crystal, symmetry, case, theory, remark, result, observed
rhombohedral AgAl, R-3m, -, PBEsol, doubtful, mean Fermi velocity 8.608 10⁵ m/s, -
trigonal CuAl2, P-3m1, -, PBE, doubtful, mean Fermi velocity 10.53 10⁵ m/s, -
alpha-Ti, P63/mmc, under an applied pressure of 4.5 GPa, PBEsol, doubtful, mean Fermi velocity 2.644 10⁵ m/s, -
B2 PdCu, -, uniaxial strain ε = +2% along [110], PBEsol, -, "mean Fermi velocity 3.634 10⁵ m/s; Drude plasma energy (mean over directions) 5.942 eV; resistivity times mean free path, ρλ (mean over directions) 8.632 10⁻¹⁶ Ω m²; energy relative to the unstrained cell 2.255 meV/atom; uniaxial stress, positive in tension 2.725 GPa", -
β-MgPd3, -, -, LDA, doubtful, mean Fermi velocity 3.652 10⁵ m/s, -
NiAs-type SnCu, P63/mmc, -, r2SCAN, doubtful, mean Fermi velocity 9.201 10⁵ m/s, -
L11 PtCu, R-3m, uniaxial strain ε = +4.5% along [0001], PBEsol, -, "mean Fermi velocity 7.984 10⁵ m/s; Drude plasma energy (mean over directions) 7.209 eV; Drude plasma energy (in the basal plane) 7.864 eV; Drude plasma energy (along c) 5.677 eV; resistivity times mean free path, ρλ (mean over directions) 7.950 10⁻¹⁶ Ω m²; resistivity times mean free path, ρλ (in the basal plane) 6.913 10⁻¹⁶ Ω m²", -
L12 ScGa3, Pm-3m, -, rSCAN, doubtful, mean Fermi velocity 6.365 10⁵ m/s, -
hexagonal NbC, P63/mmc, -, LDA, doubtful, mean Fermi velocity 4.297 10⁵ m/s, -
tetragonal TaGa3, I4/mmm, at the lattice parameters of TaAl3, r2SCAN, doubtful, "mean Fermi velocity 3.795 10⁵ m/s; Drude plasma energy (mean over directions) 2.339 eV; Drude plasma energy (in the basal plane) 2.391 eV; resistivity times mean free path, ρλ (in the basal plane) 52.26 10⁻¹⁶ Ω m²", -
GaAu, P4/nmm, -, PBE, doubtful, mean Fermi velocity 8.676 10⁵ m/s, -
cubic LaIn3, Pm-3m, uniaxial strain ε = +4.5% along [110], LDA, doubtful, mean Fermi velocity 6.072 10⁵ m/s, -
L12 Au3Cu, -, -, PBE, -, mean Fermi velocity 9.018 10⁵ m/s, -
L12 TiPt3, Pm-3m, -, r2SCAN, -, "mean Fermi velocity 2.952 10⁵ m/s; Drude plasma energy (mean over directions) 2.539 eV; resistivity times mean free path, ρλ (mean over directions) 35.79 10⁻¹⁶ Ω m²", -
ScIn3, Pm-3m, on the lattice of LaIn3, r2SCAN+rVV10, -, mean Fermi velocity 6.343 10⁵ m/s, -
NiAs-type VP, P63/mmc, -, PBE, doubtful, mean Fermi velocity 2.376 10⁵ m/s, -
tetragonal TiTaMoAl, P4mm, -, r2SCAN, doubtful, "mean Fermi velocity 2.746 10⁵ m/s; resistivity times mean free path, ρλ (along c) 18.41 10⁻¹⁶ Ω m²", -
L12 LaPd3, -, -, r2SCAN, doubtful, mean Fermi velocity 7.962 10⁵ m/s, -
D022 VAl3, -, uniaxial strain ε = +1.5% along [110], r2SCAN+D3(BJ)-ATM, -, "mean Fermi velocity 2.234 10⁵ m/s; energy relative to the unstrained cell 3.105 meV/atom; uniaxial stress, positive in tension 4.536 GPa", -
cubic TaCu2Ga, Fm-3m, -, rSCAN, -, mean Fermi velocity 4.472 10⁵ m/s, -
tetragonal NbRuPtTi, P4mm, -, PBEsol, -, mean Fermi velocity 3.495 10⁵ m/s; shear modulus (Hill average) 80.16 GPa; Young's modulus (Hill average) 215.8 GPa; elastic constant C11 358.7 GPa; elastic constant C12 144.9 GPa; elastic constant C13 189.6 GPa, -
rock-salt ZnS, Fm-3m, -, LDA (VWN), -, mean Fermi velocity 4.166 10⁵ m/s, -
hcp La, P63/mmc, (10-10) plane strained biaxially by -1.5%, PBE, doubtful, mean Fermi velocity 2.914 10⁵ m/s, -
cubic ScPt, Pm-3m, at the lattice parameters of ScCu, PBEsol, doubtful, mean Fermi velocity 7.029 10⁵ m/s, -
tetragonal TiH2, -, -, PBEsol, doubtful, mean Fermi velocity 2.405 10⁵ m/s, -
fcc Ca, Fm-3m, at 6 GPa, PBEsol, -, mean Fermi velocity 2.676 10⁵ m/s; shear modulus (Hill average) 10.65 GPa; Young's modulus (Hill average) 29.02 GPa; elastic constant C11 39.64 GPa; elastic constant C12 33.10 GPa; elastic constant C44 22.15 GPa, "Ca (Fm-3m) at ambient pressure: Young's modulus = 19.5 GPa, C11 = 28 GPa, C12 = 16 GPa (single crystal), C44 = 16.3 GPa (inelastic neutron scattering); Ca (fcc, Fm-3m) at ambient pressure: shear modulus = 7.36 GPa (298 K, annealed)"
hcp Cd, P63/mmc, -, RPBE, doubtful, mean Fermi velocity 12.22 10⁵ m/s, -
BaSi, Cmcm, on the lattice of SrSi, PBEsol, -, "mean Fermi velocity 2.950 10⁵ m/s; Drude plasma energy (mean over directions) 1.794 eV; resistivity times mean free path, ρλ (mean over directions) 75.46 10⁻¹⁶ Ω m²", -
cubic MgAl, Fd-3m, at the lattice parameters of LiAl, RPBE+SOC, doubtful, mean Fermi velocity 10.09 10⁵ m/s, -
Pd2CuAu, P3m1, on the lattice of Pd2CuIn, WC, -, mean Fermi velocity 3.520 10⁵ m/s, -
gamma-CuTi-type TiAg, -, (001) plane strained biaxially by +1.5%, PBE+rVV10L, doubtful, mean Fermi velocity 2.827 10⁵ m/s; energy relative to the unstrained cell 3.675 meV/atom, -
CuIr, P-6m2, -, WC, doubtful, mean Fermi velocity 3.005 10⁵ m/s, -